Laboratory data

- Er2Ru2O7 (Fd-3m, Z = 8, diffraction): volume of the unit cell (experimental) 1032 Å³
- TbS (NaCl type, Fm-3m, 8 atoms per cell): volume of the unit cell (experimental) 167.8 Å³
- TlHg3As2Cl3 (Pbcm, Z = 4, diffraction): volume of the unit cell (experimental) 951.1 Å³
- GdCuW2O8 (P-1, 24 atoms per cell, diffraction): volume of the unit cell (experimental) 303.2 Å³
- MgO (NaCl type, Fm-3m, 8 atoms per cell): volume of the unit cell (experimental) 74.68 Å³
- Cr2O3 (R-3c, hexagonal axes, Z = 6, diffraction): volume of the unit cell (experimental) 287 Å³
- YbGeAu (Pnma, Z = 12, diffraction): volume of the unit cell (experimental) 737.5 Å³
- GdB6 (cubic, Pm-3m, Z = 1): volume of the unit cell (experimental) 69.48 Å³
- YbSe (Fm-3m, Z = 4): volume of the unit cell (experimental) 208.5 Å³
- AlSc (CsCl type, Pm-3m, 2 atoms per cell, 298 K): volume of the unit cell (experimental) 41.06 Å³
- Na4Al3Si3ClO12 (P-43n, Z = 2, diffraction): volume of the unit cell (experimental) 701.3 Å³
- ZrRh (CsCl-type, Pm-3m, 2 atoms per cell, high-temperature form): volume of the unit cell (experimental) 34.49 Å³